Calculated properties

Formula, Space group, Theory, ΔE_f [eV/atom], expt.
C₁₄H₁₆O₂, P2₁, r2SCAN+rVV10, -0.2, -
WNi₆Zn, P4/mmm, DFT-r2SCAN, -0.1, -
SrMo₂O₄, I4₁/amd, r2SCAN+U, -2.3, -
GeSb2Se7, P-1, r2SCAN+rVV10, -0.2, -
InSb₃Te₆, P2₁/m, r2SCAN+rVV10, -0.1, -
HfTe2, P-3m1, optB86b-vdW, -0.8, -
GaAl5P5As, Cm, PET-OMat-S (machine-learned potential), -0.6, -
V₄Mo₂N₃, C2, DFT-HSE06, -0.8, -
LaNiIO₆, P312, DFT-r2SCAN, -1.6, -
Zr₅Al₃, I4/mcm, DFT-r2SCAN, -0.4, "formation enthalpy = -384 kJ/mol, or -0.4975 eV/atom (Knudsen effusion)"
V₃MnAl₂, P4mm, DFT-r2SCAN, -0.3, -
C2H3HgClN, P21/m, r2SCAN+D3(BJ), 0.0, -